First-principles data

crystal  space group  theory  E_f [eV atom⁻¹]  expt.
cubic Ba2CdTeO6  Fm-3m  r²SCAN  -2.17  -
triclinic ordered Na0.5Li0.5N3  P-1  r2SCAN+rVV10  -0.18  -
U(BO3)2  C2/m  r2SCAN+rVV10  -2.73  U(BO3)2 (C2/c): formation enthalpy = -2543 kJ/mol (298.15 K, reaction calorimetry)
orthorhombic CsCdP  Cmcm  HSE  -0.28  -
orthorhombic ordered Na0.5Li0.5Pt  Imm2  r²SCAN  -0.41  -
orthorhombic Ir4Cd2B3  Amm2  r2SCAN+rVV10  -0.21  -
tetragonal GdPt2Ga2  P4/nmm  r²SCAN  -1.03  -
Au3CuSn4  P-3m1  PET-OMat-S (machine-learned potential)  -0.17  -
tetragonal Ca(O2)2  I4/mcm  r²SCAN  -1.20  -
rhombohedral LiO3Br  R3m  MACE-MPA-0+D3(BJ) (machine-learned potential)  -0.79  LiO3Br (phase not stated): formation enthalpy = -356.4 kJ/mol (single crystal, 298 K)
monoclinic LiCoF4  P21  r²SCAN  -2.51  -
monoclinic K4Ti3S14  C2/c  r2SCANh  -1.19  -
YOs2B2  Fddd  r²SCAN  -0.54  -
NaCa3RuO6  R-3c  r²SCAN  -2.46  -
orthorhombic BiI3  Cmcm  r2SCAN+rVV10  -0.44  BiI3 (R-3): formation enthalpy = -151 kJ/mol (298 K)
orthorhombic UReB4  Cmmm  r²SCAN  -0.58  -